DFT results

DFT-r2SCAN predicts that Ra2PdH4 in Cmc21 has a calculated smallest direct band-gap energy Eg,dir of 1.28 eV.
DFT-PBE predicts that AlN2Na3 in Ibam, no. 72 has a calculated smallest direct band-gap energy Eg,dir of 0.60 eV.
DFT-r2SCAN predicts that LiCu3Te2 in I-42d has a calculated smallest direct band-gap energy Eg,dir of 0.89 eV.
DFT-HSE06 predicts that monoclinic Ag2CO3 has a calculated smallest direct band-gap energy Eg,dir of 2.67 eV.
DFT-HSE06 predicts that B2CN2 in Pm, no. 6 has a calculated smallest direct band-gap energy Eg,dir of 1.43 eV.
DFT-HSE06 predicts that CrO3 in P-1, no. 2 has a calculated smallest direct band-gap energy Eg,dir of 2.22 eV. In experiments on CrO3 (Ama2), the optical gap is 2.0 eV.
DFT-HSE06 gives Ga2AlN3 in Pmn21 a calculated smallest direct band-gap energy Eg,dir of 3.59 eV, a volumetric mass density of 5.22 g/cm³ and an E_hull (compound itself excluded from the hull) of 18 meV/atom. When Ga2AlN3 (alloy, P63mc) is measured, the band gap is 4.09 eV (film, photoluminescence peak).
DFT-HSE06 predicts that KBaAs in P63/mmc has a calculated smallest direct band-gap energy Eg,dir of 1.22 eV.
DFT-HSE06 gives CaKNaSn in P4/nmm, no. 129 a calculated smallest direct band-gap energy Eg,dir of 1.24 eV.
r2SCANh predicts that As2InO8Y in I-4m2, no. 119 has a calculated smallest direct band-gap energy Eg,dir of 4.37 eV, a volumetric mass density of 5.33 g/cm³ and an E_hull (compound itself excluded from the hull) of 25 meV/atom.
DFT-HSE06 gives CdTi(BO3)2 in R-3 a calculated smallest direct band-gap energy Eg,dir of 4.58 eV.
r2SCAN+U predicts that Mn2Ga2O7 in Fd-3m has a calculated smallest direct band-gap energy Eg,dir of 1.65 eV.